Simulation summary

Compound & Symmetry & System & Theory & Result & expt. \\
\hline
Rb$_{3}$Mo$_{2}$Cl$_{9}$ & #160 & - & r2SCAN+rVV10 & density 3.46 g/cm³; energy above competing phases 6 meV/atom; cohesive energy 3.66 eV/atom & - \\
BaSr$_{2}$Hf$_{2}$O$_{7}$ & #139 & - & DFT-PBE & density 7.06 g/cm³; energy above competing phases 11 meV/atom; cohesive energy 6.53 eV/atom & - \\
RbIn(OH)$_{4}$ & #5 & - & DFT-r2SCAN & static dielectric constant 8.5 & - \\
w-BN & P63mc & - & PBE0 & theoretical smallest direct gap 10.82 eV & BN (hexagonal (layered), P63/mmc): smallest direct gap 6.42 eV (film, 300 K, photocurrent excitation spectroscopy) \\
FeIn$_{2}$O$_{4}$ & #141 & - & r2SCAN+U & formation energy -1.76 eV/atom & - \\
InScN$_{2}$ & #115 & - & DFT-PBEsol & elastic Debye temperature 394.6 K & - \\
MgO & #225 & at 4.5 gigapascals & rigid-ion Morse (force field) & volume 9.3 Å³/atom & MgO (Fm-3m) at ambient pressure: volume 9.28 Å³/atom (77 K, diffraction) \\
AgPtF6 & Cmcm & - & DFT-r2SCAN & largest atomic moment 0.40 μB; magnetisation 0.00 T; lead of parallel spins over the best other order -11.2 meV per magnetic atom & - \\
Ta$_{3}$NbN$_{4}$O$_{4}$ & #8 & (100)-plane biaxial strain: -3%, cell clamped out of plane & HSE06@PBE & theoretical band gap 3.51 eV & - \\
AgBiSn$_{2}$Se$_{4}$ & #166 & - & r2SCAN+rVV10 & density 6.98 g/cm³; cohesive energy 3.30 eV/atom; states at Fermi level 0.005 per eV per atom & - \\
rock-salt TaC & Fm-3m & - & DFT-PBEsol & volume 11.0 Å³/atom & volume 11.04 Å³/atom (diffraction) \\
FeSeS & #29 & - & DFT-r2SCAN & magnetic moment 0.00 μB/atom & - \\